alpha-NaVO3 (C2/c) by r²SCAN => m$_e$* along c 6.2 mₑ, electron effective mass along b 48 mₑ
Si$_2$Te$_2$I (P-1) by r2SCAN+rVV10 shifted to the HSE06 gap => refractive index extrapolated to infinite wavelength 2.56, electronic dielectric constant 6.57, optical constant n at 589 nm 2.86, static electronic birefringence 0.261, birefringence (λ = 589 nm) 0.298, lowest photon energy with direct absorption coefficient α$_{dir}$ ≥ 1 μm⁻¹ 2.40 eV
ScAg$_3$Au$_{12}$ (P4/mmm) by r²SCAN => average volume per atom 18 Å³ per atom
CuCo$_2$O$_3$ (R3m) by r2SCAN+U => site magnetic moment (max.) 2.34 Bohr magnetons, magnetization 0.00 T, energy of the lowest non-ferromagnetic order relative to the ferromagnetic state -102 meV per magnetic atom
ordered Sr$_{0.75}$Ca$_{0.25}$ (C2/m) by r²SCAN => formation enthalpy 0.0 eV per atom
TlBaAsS$_4$ (P2$_1$/m) by r2SCAN+rVV10 shifted to the HSE06 gap => refractive index extrapolated to infinite wavelength 2.35, electronic dielectric constant 5.53, optical constant n at 589 nm 2.49, static electronic birefringence 0.089, birefringence (λ = 589 nm) 0.116, lowest photon energy with direct absorption coefficient α$_{dir}$ ≥ 1 μm⁻¹ 3.03 eV
La$_6$MnTe$_2$ (P-62m) by r2SCAN+rVV10 => C$_{11}$ 69.4 GPa, C$_{12}$ 33.9 GPa, C$_{13}$ 29.6 GPa, C$_{33}$ 52.7 GPa, C$_{44}$ 30.2 GPa
Pd$_4$Cu$_2$Au$_3$ (C2/m) by r²SCAN => number of 4d electrons per palladium atom in filled states 9.4, centroid of the occupied Pd 4d PDOS (E$_F$ = 0) -2.30 eV, number of 3d electrons per copper atom in filled states 9.8, centroid of the occupied Cu 3d PDOS (E$_F$ = 0) -2.09 eV, number of 5d electrons per gold atom in filled states 9.7, centroid of the occupied Au 5d PDOS (E$_F$ = 0) -4.27 eV
Y$_6$ScTe$_8$ (Fm-3m) by r2SCAN+rVV10 => C$_{11}$ 150 GPa, C$_{12}$ 14.2 GPa, C$_{44}$ 19.0 GPa
Lu$_2$Si$_2$O$_7$ (C2/m), substitutional Mg impurity at the Lu site (MgLu) by DD-RSH-CAM => zero-phonon transition energy for electron capture by the q = 0 defect 6.09 eV, relaxation energy for electron capture in charge state 0 1.74 eV, average phonon energy for electron capture in charge state 0 75 meV, lower limit of the Huang-Rhys parameter for electron capture at q = 0 23.2, classical electron capture barrier for charge state 0 2.73 eV, PL band maximum ħω_max for radiative capture of a CBM electron in charge state 0 4.35 eV
Cu$_2$CoO$_3$ (Pmmn) by r2SCAN+U shifted to the HSE06 gap => n (E ∥ a, λ = 589 nm) 3.34, n (E ∥ b, λ = 589 nm) 2.48, real part of the refractive index for E ∥ c at 589 nm 2.23
cubic YPd$_3$(100) covered by cubic VN(100) by r2SCAN+rVV10 => ideal work of separation 2.45 J/m², shortest distance across the interface 2.12 Å, contact potential across the interface -0.976 eV
Y$_3$Ga$_5$O$_{12}$ (Ia-3d) by BLYP => shear modulus of a randomly oriented polycrystal 78.3 GPa, Young's modulus (isotropic average) 199 GPa, aggregate Poisson's ratio 0.270, C$_{11}$ 238 GPa, C$_{12}$ 96.8 GPa, C$_{13}$ 96.8 GPa; vs experiment: shear modulus 92 GPa (garnet, single crystal, average from measured elastic constants, Brillouin scattering), Young's modulus 235 GPa (garnet, single crystal, average from measured elastic constants, Brillouin scattering), Poisson's ratio 0.28 (garnet, single crystal, average from measured elastic constants, Brillouin scattering), C11 290.3 GPa (ultrasonic velocities), C12 117.3 GPa (garnet, single crystal, 300 K)
Y$_2$PoS$_2$ (P-3m1) by r2SCAN+rVV10 shifted to the HSE06 gap => calculated onset–gap separation (E$_{onset}$ − E$_{gap}$) 0.67 eV, lowest photon energy with direct absorption coefficient α$_{dir}$ ≥ 10 μm⁻¹ 2.98 eV, coefficient of direct absorption for 589 nm light 0.00 per μm, ideal solar cell efficiency for a 0.5 μm thick absorber with direct absorption only 5.1 %
CuAl8 (I4/mmm), -1% biaxial strain in the (001) plane by HSEsol => mean density of states in a window of roughly ±0.2 eV centred on E$_F$ 0.279 states/eV per atom, energy relative to the unstrained structure 2.197 meV/atom, half-trace of the in-plane stress tensor (compression negative) -2.139 GPa
amorphous Si65Mg35 oxide by r2SCAN+rVV10 (remark: a learned potential made the glass) => harmonic specific heat at 500 K 1.01 J/g·K, harmonic specific heat at 600 K 1.06 J/g·K
SrCuAs (P6$_3$/mmc), substitutional C impurity at the As site (CAs), under the most favorable growth conditions for the defect by r2SCAN with HSE06 band edges (remark: further charges may be stable) => defect formation energy at the valence band maximum (q = -1) 2.69 eV
SrGa$_2$Al (Pnma) by r²SCAN => C$_{44}$ 29.3 GPa, C$_{55}$ 46.0 GPa, C$_{66}$ 46.7 GPa
GaCrTiO$_6$ (P4$_2$nm) by r2SCAN+U => Curie point temperature 31 K, T$_{MF}$ 42 K, Θ$_{CW}$ 42 K, energy span of the magnon dispersion 44 meV, spin-wave stiffness 78 meV Å², micromagnetic exchange stiffness 0.35 pJ/m
C9H17NO6 (P21) by r2SCAN+rVV10 => energy above the hull (EAH) 132 meV/atom, cohesive energy per atom 4.48 eV per atom, calculated density 1.54 g/cc
Sr$_2$Ta$_2$O$_7$ (Cmc2$_1$) by r2SCAN shifted to the HSE06 gap => refractive index extrapolated to infinite wavelength 1.99, electronic dielectric constant 3.95, optical constant n at 589 nm 2.03, static electronic birefringence 0.048, birefringence (λ = 589 nm) 0.052, V$_d$ 33
RaMgCr$_2$O$_8$ (P-3m1) by r²SCAN => energy above the hull (EAH) 4 meV/atom, cohesive energy per atom 5.15 eV per atom, calculated density 4.17 g/cc, heat of formation with spin-orbit effects included -2.411 eV per atom
tetragonal BaSe$_3$(100)/hexagonal CdS(0001)A heterointerface by r2SCAN+rVV10 with HSE06 band edges => valence band lineup (film measured from the substrate) 0.17 eV, conduction band lineup (film measured from the substrate) -0.17 eV
Na$_2$AuCoO$_4$ (Pm) by HSE => maximum local spin moment 1.786 Bohr magnetons
HfZrSeS5 (Pm), at 600 K by r2SCAN+rVV10 => frequency at which the normalised accumulated lattice thermal conductivity reaches 50% 51 cm⁻¹, frequency at which the normalised accumulated lattice thermal conductivity reaches 90% 129 cm⁻¹
C$_4$H$_{18}$N$_2$O$_9$P$_2$ (P-1) by r2SCAN+rVV10 => electron density-of-states effective mass 1.0 mₑ, N$_c$ at 300 K 2.5e+19 per cm³, energy of the next conduction band above the lowest one 1.13 eV, m$_h$ 12 mₑ, density-of-states mass m$_d$* for holes 8.7 mₑ, 300 K effective density of valence-band states N$_V$ 6.4e+20 per cm³
MoNiB2 (P21/m) by GGA-PBEsol => mean density of states in a window of roughly ±0.2 eV centred on E$_F$ 0.258 states/eV per atom, shear modulus (VRH average) 166.7 GPa, aggregate Young's modulus Y (VRH) 423.7 GPa, ν (Hill average) 0.271, polycrystalline longitudinal sound velocity 8.114 km s⁻¹, polycrystalline shear wave velocity 4.548 km s⁻¹
CaBi$_6$O$_4$(AsO$_4$)$_4$ (P-1) by r²SCAN => average volume per atom 14 Å³ per atom
La$_2$YAg$_2$ (P2$_1$/m) by r²SCAN => CIE 1976 lightness 83, CIELAB a* 0.00, CIELAB yellow-blue coordinate b* 6, CIELAB chroma C* 6
rhombohedral MgCN$_2$(01-12) covered by rhombohedral CdCl$_2$(0001) by r2SCAN+rVV10 => ideal work of separation 0.270 J/m², shortest distance across the interface 3.07 Å, dipole potential step across the interface -0.377 eV
Ta6PtAl (Pm-3) by r²SCAN => G-modulus 106 GPa, elastic modulus (E) 274 GPa, Poisson coefficient 0.29, calculated density 15.7 g/cc, bulk modulus B 216 GPa, universal anisotropy index A^U 0.28
BaScSi (P4/nmm) by PET-OMat-S (machine-learned potential) => average volume per atom 30 Å³ per atom